| Formula | Symmetry | System | Theory | Remark | Result | experimental value |
|---|---|---|---|---|---|---|
| MgMoN2 | P63/mmc, no. 194 | - | HSE | - | theoretical smallest direct band-gap energy Eg,dir 2.38 eV; bandgap calculated with spin–orbit coupling (SOC) 1.24 eV | - |
| scheelite-type CaMoO4 | - | at the r²SCAN equilibrium geometry | G0W0@r2SCAN | - | theoretical smallest direct band-gap energy Eg,dir 5.71 eV | band gap 4.5 eV (tetragonal scheelite, single crystal, optical absorption) |
| FeO6Sr2W | P21/c, no. 14 | - | HSE | - | theoretical smallest direct band-gap energy Eg,dir 1.44 eV | - |
| NaO5SbTi | C2/c, no. 15 | - | HSE | - | theoretical smallest direct band-gap energy Eg,dir 4.55 eV; bandgap calculated with spin–orbit coupling (SOC) 4.52 eV; theoretical lowest direct bandgap including spin-orbit interaction 4.55 eV | - |
| SmEr3S6 | P21/m | - | HSE | 4f levels left out | theoretical smallest direct band-gap energy Eg,dir 1.83 eV | - |
| Br2Gd2Ge | P-3m1, no. 164 | - | HSE | - | theoretical smallest direct band-gap energy Eg,dir 0.48 eV | - |
| C5H4ClNO3S | P21/c | - | HSE | - | theoretical smallest direct band-gap energy Eg,dir 4.37 eV; bandgap calculated with spin–orbit coupling (SOC) 4.28 eV | - |
| F6LiRb2Rh | Fm-3m, no. 225 | - | HSE | - | theoretical smallest direct band-gap energy Eg,dir 4.39 eV; bandgap calculated with spin–orbit coupling (SOC) 4.29 eV | - |
| Ba2O6PtTi | Fm-3m, no. 225 | - | HSE | - | theoretical smallest direct band-gap energy Eg,dir 2.48 eV; bandgap calculated with spin–orbit coupling (SOC) 2.38 eV; theoretical lowest direct bandgap including spin-orbit interaction 2.42 eV | - |
| Ca3MgSi2O8 | C2/c | - | HSE | - | theoretical smallest direct band-gap energy Eg,dir 6.83 eV; bandgap calculated with spin–orbit coupling (SOC) 6.76 eV | - |
| FOV | C2, no. 5 | - | r2SCAN+U | - | theoretical smallest direct band-gap energy Eg,dir 0.81 eV | - |
| AlAs4Ga2In | I-42m, no. 121 | - | HSE | - | theoretical smallest direct band-gap energy Eg,dir 1.31 eV; volumetric mass density 4.98 g/cc; energy above the convex hull of competing phases 12 meV/atom | - |